Calculated properties

r²SCAN gives Pd6PtGa (P4/mmm, No. 123) a main component Vzz of the EFG tensor at Ga of -1.21 ×10²¹ V/m², a gallium electric field gradient (EFG) asymmetry parameter of 0.00, a magnitude of the Ga quadrupole coupling constant of 5.02 MHz and a frequency of the uppermost Ga NQR line of 2.51 MHz.
r2SCAN+rVV10 gives a VB2 (10-11)/cubic ZnS (110) junction (remark: this method failed a lab check: work of separation) a W_sep of 0.823 J m-2.
r²SCAN gives MgZrZn (P4/nmm, No. 129) a density ρ of 5.134 g/cm3, a mean nearest-neighbour distance of 2.856 Å, an a-axis lattice constant of 3.121 Å, a c-axis length of 12.01 Å and a ⟨dNN⟩ (Zn site, 12-fold coordination) of 2.959 Å.
r²SCAN gives Tm2Mn2O7 (Fd-3m) (remark: 4f moments left out) a site magnetic moment (max.) of 2.57 Bohr magnetons, a μ_0M_s of 0.59 T and an E(lowest non-FM order) − E(FM) of 1 meV per magnetic atom. As measured, Tm2Mn2O7 (Fd-3m) has a saturation moment per atom of 0.8636 μB (powder, 5 K, magnetization versus field).
r²SCAN predicts that Mg2Au9 (C2/m, No. 12) has a ħω_p (intraband, unscreened) of 6.66 eV, an unscreened plasma energy (minimum over polarisation directions) of 6.16 eV, a quasi-static Q_LSPR (−ε1/ε2) at 633 nm of 2.2, a fraction of incident sunlight absorbed by an opaque specimen of 22 %, a visible transmittance T_vis at a film thickness of 10 nm of 45 % and a spectral width of the hyperbolic regime of 0.00 eV.
HSE06 predicts that Mg3MoN4(110) surface (C2/m, No. 12) (11.2 Å film) has a theoretical minimum direct band gap of 2.690 eV.
r2SCAN0 gives SrHfO3 (R-3c, No. 167) a formation energy of -3.69 eV atom⁻¹. In the lab, SrHfO3 (Pnma) shows a formation enthalpy of -426.26 kcal/mol (298 K).
r²SCAN predicts that RbKNaH3 (P21/m, No. 11) has a magnitude of the K quadrupole coupling constant of 1.42 MHz, a frequency of the uppermost K NQR line of 0.710 MHz, a main component Vzz of the EFG tensor at Na of -0.25 ×10²¹ V/m², a sodium electric field gradient (EFG) asymmetry parameter of 0.37, a magnitude of the Na quadrupole coupling constant of 0.629 MHz and a frequency of the uppermost Na NQR line of 0.322 MHz.
r2SCAN+U predicts that ZrV10O16 (C222, No. 21) has a formation energy of -2.51 eV atom⁻¹.
HSE06 predicts that Sr2ZrVO6 (P-1, No. 2) has a theoretical minimum direct band gap of 2.37 eV.
r2SCAN shifted to the HSE06 gap predicts that Ba2CaWN4 (Fddd, No. 70) has an a-axis refractive index at 589 nm of 2.50, a refractive index nb at 589 nm of 2.57 and a refractive index along the c axis at 589 nm of 2.47.
r²SCAN gives BaLaSn3 (Cmcm, No. 63) a DOS at EF with SOC of 0.46 per eV per atom.
r²SCAN gives ScTaPt6 (P4/mmm, No. 123) a magnitude of the Ta quadrupole coupling constant of 142 MHz and a frequency of the uppermost Ta NQR line of 30.5 MHz.
r²SCAN gives Zr2PdSb3 (P-4m2, No. 115) (+3% biaxial strain in the (001) plane) a lowest zone-centre optic mode frequency (negative when imaginary) of 52.76 cm⁻¹.
r²SCAN gives SrLa2P2N6 (P-1, No. 2) a me* (DOS) of 0.69 m0, an effective conduction band density of states (300 K) of 1.4e+19 cm^-3, an E_CB2 − E_CB1 of 0.70 eV, a hole effective mass mh* of 1.3 m0, an effective hole mass for density of states calculations of 2.4 m0 and a NV (300 K) of 9.3e+19 cm^-3.
r²SCAN gives Ir5Pt3 (P4/mmm, No. 123) an a-axis lattice constant of 2.741 Å, a c-axis length of 15.57 Å, a density ρ of 21.95 g/cm3 and a mean nearest-neighbour distance of 2.700 Å.
r2SCAN+rVV10 predicts that BiOF (Pnma, No. 62) (at 300 K) has a median phonon group velocity (heat-carrying modes, κ_max direction) of 1.5 km s⁻¹ and a median τph (heat carriers, highest-κ direction) of 2.1 ps.
r²SCAN predicts that ordered SrTa0.5Nb0.5O3 (Fm-3m, No. 225) (remark: metallic, and in good metals electrons carry most of the heat) has a B/G ratio of 2.16, a longitudinal wave speed cL of 6.74 km s⁻¹, a transverse wave speed cT of 3.61 km s⁻¹, an average speed of sound of 4.03 km s⁻¹, a Debye temperature of 508 K and a κ_min of 1.4 W m⁻¹ K⁻¹.
HSE06 gives Sc6WO12 (R-3) (-2.4% biaxial strain in the (0001) plane) (remark: doubtful: two programs disagree under PBEsol) a strain-induced change in total energy of 14.74 meV per atom.
HSE06 predicts that BaAgW2O8 (P-1, No. 2) has a theoretical minimum direct band gap of 1.91 eV and a bandgap calculated with spin–orbit coupling (SOC) of 1.63 eV.
r2SCAN+rVV10 with HSE06 band edges gives a film of CdTe (110) on BaSrTi2O6 (100) [perovskite (110)] a valence band step from BaSrTi2O6 to CdTe of 2.32 eV and a conduction band step from BaSrTi2O6 to CdTe of 0.30 eV.
r²SCAN gives RbAu(IO3)4 (C2) a n (E ∥ b) of 1.803, a refractive index with the optical electric field at polar angle 78° from the z-axis and azimuthal angle 180° from the x-axis of 2.029 and a refractive index with the optical electric field at polar angle 12° from the z-axis and azimuthal angle 0° from the x-axis of 2.108.
r²SCAN predicts that NiRh2Pt2 (I4/mmm, No. 139) has a density ρ of 15.76 g/cm3, an energy above the convex hull of competing phases of 10 meV per atom, an atomisation energy per atom of 5.44 eV atom⁻¹ and a density of states at the Fermi level of 1.12 per eV per atom.
MS0 gives PBr5(001) surface (Pbcm, No. 57) (8.4 Å film) a surface ionization energy of 6.25 eV.